First-principles data

[r²SCAN] AuOs3O9 (gold osmium oxide) (space group P6/mmm): density = 8.92 g/cm³, energy above competing phases = 126 meV/atom, cohesive energy = 4.96 eV/atom, states at Fermi level = 0.53 per eV per atom
[HSE06@PBE] Al2AsP (space group P3m1), under biaxial strain of +1.5% in the (10-10) plane: calculated smallest direct gap = 2.511 eV
[r²SCAN] Al4SiC4 (space group P6_3mc): density = 3.03 g/cm³, energy above competing phases = 51 meV/atom, cohesive energy = 5.69 eV/atom [measured: density = 3.03 g/cm³ (hexagonal)]
[HSE06] SnS2 (tin sulfide) (space group Fd-3m): calculated band gap = 2.0 eV [measured: SnS2 (P-3m1): band gap = 2.28 eV (single crystal, XPS and inverse photoemission)]
[PBEsol] VRuSi (vanadium ruthenium silicide) (space group F-43m): density of states within about 0.2 eV of the Fermi level = 1.482 states/eV per atom, mean Fermi velocity = 2.313 10⁵ m/s, shear modulus (Hill average) = 37.74 GPa, Young's modulus (Hill average) = 106.5 GPa, elastic constant C11 = 236.8 GPa, elastic constant C12 = 179.1 GPa
[PBEsol+DMFT at 600 K, paramagnetic] AgMnF3 (space group R-3c), double counting: following, kelvin: 600: paramagnet's gap by DMFT = 2.6 eV, paramagnet's largest lasting local moment along one axis by DMFT = 4.9 μB, largest instantaneous local moment along one axis by DMFT = 4.92 μB
[r2SCAN+D4] (AsBr3)2(As4O4S2) (space group C2): density = 3.34 g/cm³
[PBE] Zr3Si3N8 (space group R3) (remark: doubtful): hole mass (harmonic mean over directions) = 1.904 m_e
[PET-OMat-S (machine-learned potential)] Ca2PBr (space group R-3m): lowest optical phonon at the zone centre (negative if imaginary) = 65.44 cm⁻¹, mean lattice thermal conductivity at 300 K = 2.126 W/(m K), lattice thermal conductivity across the c axis at 300 K = 2.538 W/(m K), lattice thermal conductivity along the c axis at 300 K = 1.302 W/(m K), mean lattice thermal conductivity at 300 K with a single isotope of each element = 2.140 W/(m K)
[r²SCAN] Ti-Ni-Pt compound Ti2NiPt5 (space group Pmm2): net magnetic moment = 0.0 μB per atom
[PBE] LiAlSi (lithium aluminum silicide) (space group P4/nmm): formation energy = -0.1 eV per atom
[PBEsol] Ca3PbO (calcium lead oxide) (space group Pm-3m), fixed Ba3PbO cell: mean distance to the nearest neighbour = 2.930 Å, mean distance from the Ca site to its 2 nearest neighbours = 2.705 Å